Simulation summary

| Compound | Symmetry | System | lab value | Functional | Remark | ΔH_f [eV/atom] |
|---|---|---|---|---|---|---|
| CdZnSi2As4 | I-4 | - | - | DFT-r2SCAN | - | -0.2 |
| TlCuSn2S4 | Cmcm | - | - | DFT-r2SCAN | - | -0.4 |
| Ag2Ge3 | P6_3/mmc | - | - | rVV10 | - | 0.3 |
| wurtzite-derived Zn2SbN3 | - | - | - | rev-vdW-DF2 | doubtful: it includes the strain energy of another functional's geometry | 0.1 |
| Sc2CrGaC | P4/mmm | - | - | DFT-r2SCAN | - | -0.5 |
| Eu(OH)Cl | P63mc | - | - | DFT-r2SCAN | - | -2.3 |
| CaMgLa4Se6 | P2/m | - | - | DFT-r2SCAN | - | -2.1 |
| Hf2ZrN2 | R-3m | - | - | DFT-r2SCAN | - | -1.6 |
| V2Pd3 | I4/mmm | - | - | MACE-MPA-0 (machine-learned potential) | - | -0.2 |
| CsTl2NpBr8 | P2/m | - | - | r2SCAN+U | - | -1.3 |
| Sm2InTe | P4/mmm | - | - | DFT-r2SCAN | - | -1.0 |
| BaSc2AgZn | I4mm | - | - | DFT-r2SCAN | - | 0.0 |
| AlGeP | P3m1 | - | - | DFT-r2SCAN | - | -0.4 |
| LiCa2Pd3 | R-3m | - | - | DFT-r2SCAN | - | -0.6 |
| Mn3FeRh2As3 | Amm2 | - | - | DFT-r2SCAN | - | -0.4 |
| Ca3SnSe4 | P4/mmm | - | - | r2SCAN+rVV10 | - | -1.9 |
| LaUCl6 | P-6 | - | - | r2SCAN+U | - | -2.5 |
| TaS2 | R-3m | - | TaS2 (P63/mmc): formation enthalpy = -354 kJ/mol (powder, Kubaschewski's thermochemical tables) | r2SCAN+rVV10 | - | -1.2 |
| KPbScCl6 | P-31c | - | - | r2SCAN+rVV10 | - | -2.1 |
| Zn3Sn3Sb4P2 | Cm | - | - | DFT-HSE06 | doubtful: it includes the strain energy of another functional's geometry | -0.1 |
| Hf2TaWSi2 | Pmn2_1 | (2,2) superlattice | - | r2SCAN+rVV10 | - | -0.7 |
| Ga6AlP6Sb | R3m | - | - | DFT-r2SCAN | - | -0.5 |
| fluorite-type LuH2 | - | - | formation enthalpy = -208 kJ/mol | OFR2 | - | -0.7 |
| HgInGa4S8 | P-42m | - | - | DFT-r2SCAN | - | -0.6 |